Computed values

| formula | space group | case | functional | remark | result | observed |
|---|---|---|---|---|---|---|
| TaVRu2 | No. 225 | - | DFT (PBE) | - | net moment 0.0 μB/atom | - |
| Na8HfMo6O24 | No. 14 | - | DFT (r2SCAN) | - | static permittivity 8 | - |
| Na5Co2F12 | No. 146 | - | r2SCAN+U | - | density 3.06 g/cm³; energy above competing phases 18 meV/atom | - |
| PdAsSe | No. 198 | fixed NiAsSe cell | hybrid DFT (HSE06) | - | calculated band gap 0.0 eV | - |
| Na5NpO6 | No. 12 | - | DFT (r2SCAN) | - | volume 13 Å³/atom | volume = 13.07 Å³/atom (298 K, diffraction) |
| Ba2OBr2 | No. 72 | - | DFT (r2SCAN) | without LO-TO splitting | top optical phonon 406 cm-1 | - |
| w-boron nitride | No. 186 | sheared by +1.5% between the [11-20] and [0001] axes | revPBE | - | hole mass (harmonic mean over directions) 0.696 m_e; energy relative to the unstrained cell 1.396 meV/atom; shear stress 4.991 GPa | - |
| CaGeN2 | No. 166 | - | PET-OMat-S (machine-learned potential) | doubtful: the cell is unstable against strain in DFT | elastic constant C11 59.06 GPa; elastic constant C12 45.76 GPa; elastic constant C13 40.41 GPa; elastic constant C33 204.1 GPa; elastic constant C44 -76.53 GPa | - |
| NaLiCl2 | No. 115 | - | r2SCAN0 | - | net moment 0.0 μB/atom | - |
| B20 PdGa | - | - | DFT (PBEsol) | - | volume 15 Å³/atom | volume = 14.68 Å³/atom (295 K, diffraction) |
| ScAlN2 | No. 156 | - | DFT (r2SCAN) | - | volume 12 Å³/atom | - |
| TaMoCN | No. 187 | substitutional O on the N site (O_N), substituted fraction x = 1/8 | DFT (r2SCAN) | doubtful: it includes the strain energy of another functional's geometry | substitution energy -1.5 eV | - |
| ferric selenide | No. 44 | - | hybrid DFT (HSE06) | - | calculated least direct gap 1.84 eV | - |
| SiGe2 | No. 156 | - | DFT (r2SCAN) | - | energy of formation 0.0 eV/atom | - |
| LiCoBO3 | No. 2 | double counting: following, kelvin: 600 | PBEsol+DMFT at 600 K, paramagnetic | - | gap of the paramagnet by DMFT 5.0 eV; paramagnet's largest lasting local moment along one axis by DMFT 2.9 μB; largest instantaneous local moment along one axis by DMFT 2.89 μB | - |
| MgFeO(AsO4) | No. 15 | - | DFT (r2SCAN) | - | net moment 0.0 μB/atom | - |